We ran r2SCAN, harmonic, at constant volume on ordered In1.5Ga0.5O3 in R-3 and found that its r²SCAN-calculated harmonic lattice heat capacity Cv at 298 K is 98.0 J/(mol K).

We ran r2SCAN, harmonic, at constant volume on Zr4RhN2 in I4/mmm and found that its r²SCAN-calculated harmonic lattice heat capacity Cv at 298 K is 151.2 J/(mol K).

We ran r2SCAN, harmonic, at constant volume on aluminum chromate (Al2Cr3O12) in R-3 and found that its r²SCAN-calculated harmonic lattice heat capacity Cv at 298 K is 289 J/(mol K).

We ran r2SCAN, harmonic, at constant volume on WCo2B4 in Immm and found that its r²SCAN-calculated harmonic lattice heat capacity Cv at 298 K is 119.7 J/(mol K).

When Zn3BeS4 in R3m is calculated with r2SCAN, harmonic, at constant volume, the r²SCAN-calculated harmonic lattice heat capacity Cv at 298 K is 172.8 J/(mol K).

When Ag2CdSiTe4 in I-42m is calculated with r2SCAN+rVV10, harmonic, at constant volume, the r²SCAN-calculated harmonic lattice heat capacity Cv at 298 K is 191.2 J/(mol K).

When SrCoSi in P4/nmm is calculated with r2SCAN+rVV10, harmonic, at constant volume, the r²SCAN-calculated harmonic lattice heat capacity Cv at 298 K is 66.9 J/(mol K).

We ran r2SCAN, harmonic, at constant volume on rutile tin dioxide (SnO2) in P4_2/mnm and found that its r²SCAN-calculated harmonic lattice heat capacity Cv at 298 K is 55.2 J/(mol K). Measurements on it find a heat capacity of 52.59 J/(mol K) (298.15 K, evaluated compilation).

We ran r2SCAN, harmonic, at constant volume on ZrCu2Si2 in I4/mmm and found that its r²SCAN-calculated harmonic lattice heat capacity Cv at 298 K is 110.0 J/(mol K).

When Hf3GeO8 in I-42m is calculated with r2SCAN, harmonic, at constant volume, the r²SCAN-calculated harmonic lattice heat capacity Cv at 298 K is 220 J/(mol K).

When ZnBe15O16 in P-4m2 (at: X) is calculated with r2SCAN, harmonic, at constant volume, the r²SCAN-calculated harmonic lattice heat capacity Cv at 298 K is 416 J/(mol K).

When Cu6Sn4Si6P12S in I-43m is calculated with r2SCAN, harmonic, at constant volume, the r²SCAN-calculated harmonic lattice heat capacity Cv at 298 K is 626 J/(mol K).

We ran r2SCAN, harmonic, at constant volume on BeScAlTiO6 in Pna2_1 and found that its r²SCAN-calculated harmonic lattice heat capacity Cv at 298 K is 168 J/(mol K).

When ZnIn2GeN4 in I-42m is calculated with r2SCAN, harmonic, at constant volume, the r²SCAN-calculated harmonic lattice heat capacity Cv at 298 K is 148.8 J/(mol K).

We ran r2SCAN, harmonic, at constant volume on Hg2SnSiP4 in I-4 and found that its r²SCAN-calculated harmonic lattice heat capacity Cv at 298 K is 176.8 J/(mol K).

When Zn2InSbO6 in R3 is calculated with r2SCAN, harmonic, at constant volume, the r²SCAN-calculated harmonic lattice heat capacity Cv at 298 K is 194 J/(mol K).

We ran r2SCAN+rVV10, harmonic, at constant volume on Li3Zn2Sn4 in P6_3/mmc and found that its r²SCAN-calculated harmonic lattice heat capacity Cv at 298 K is 211.5 J/(mol K).

When MgS in I4/mcm is calculated with r2SCAN, harmonic, at constant volume, the r²SCAN-calculated harmonic lattice heat capacity Cv at 298 K is 44.4 J/(mol K). When MgS (Fm-3m) is measured, the heat capacity is 45.6 J/(mol K) (298.15 K, evaluated compilation).

When YZr2N3 in I4/mmm is calculated with r2SCAN, harmonic, at constant volume, the r²SCAN-calculated harmonic lattice heat capacity Cv at 298 K is 121.2 J/(mol K).

We ran r2SCAN, harmonic, at constant volume on Ta3AlC2 MAX phase and found that its r²SCAN-calculated harmonic lattice heat capacity Cv at 298 K is 116.4 J/(mol K).

We ran r2SCAN+rVV10, harmonic, at constant volume on tantalum tetratelluride (TaTe4) in P4/ncc and found that its r²SCAN-calculated harmonic lattice heat capacity Cv at 298 K is 121.0 J/(mol K).

When calcium oxide (CaO) is calculated with r2SCAN, harmonic, at constant volume, the r²SCAN-calculated harmonic lattice heat capacity Cv at 298 K is 41.8 J/(mol K). In experiments on CaO (Fm-3m), the heat capacity is 10.3 cal/(mol K) (293 K).

When Zr3C2N in P-3m1 is calculated with r2SCAN, harmonic, at constant volume, the r²SCAN-calculated harmonic lattice heat capacity Cv at 298 K is 114.6 J/(mol K).

We ran r2SCAN, harmonic, at constant volume on Ba15CaO4F24 in Cm and found that its r²SCAN-calculated harmonic lattice heat capacity Cv at 298 K is 1016 J/(mol K).

When CsVO3 in Pbcm is calculated with r2SCAN, harmonic, at constant volume, the r²SCAN-calculated harmonic lattice heat capacity Cv at 298 K is 96.5 J/(mol K).

When AgZn2F5 in Cmcm is calculated with r2SCAN, harmonic, at constant volume, the r²SCAN-calculated harmonic lattice heat capacity Cv at 298 K is 176.8 J/(mol K).

We ran r2SCAN, harmonic, at constant volume on Li18ZnNi3Mn4(CO3)8F18 in P-1 and found that its r²SCAN-calculated harmonic lattice heat capacity Cv at 298 K is 1322 J/(mol K).

When Zr3NiAl2N in Fd-3m is calculated with r2SCAN, harmonic, at constant volume, the r²SCAN-calculated harmonic lattice heat capacity Cv at 298 K is 151.2 J/(mol K).

When BeB2O4 in Pc is calculated with r2SCAN, harmonic, at constant volume, the r²SCAN-calculated harmonic lattice heat capacity Cv at 298 K is 78.4 J/(mol K).

When Ba2AgBi in Fm-3m (element: Ag) is calculated with r2SCAN+rVV10, harmonic, at constant volume, the r²SCAN-calculated harmonic lattice heat capacity Cv at 298 K is 98.8 J/(mol K).

When Ti4V4Fe15Si9 in F-43m is calculated with r2SCAN, harmonic, at constant volume, the r²SCAN-calculated harmonic lattice heat capacity Cv at 298 K is 694 J/(mol K).

We ran r2SCAN, harmonic, at constant volume on LuNi4P2 in P4_2/mnm and found that its r²SCAN-calculated harmonic lattice heat capacity Cv at 298 K is 157.5 J/(mol K).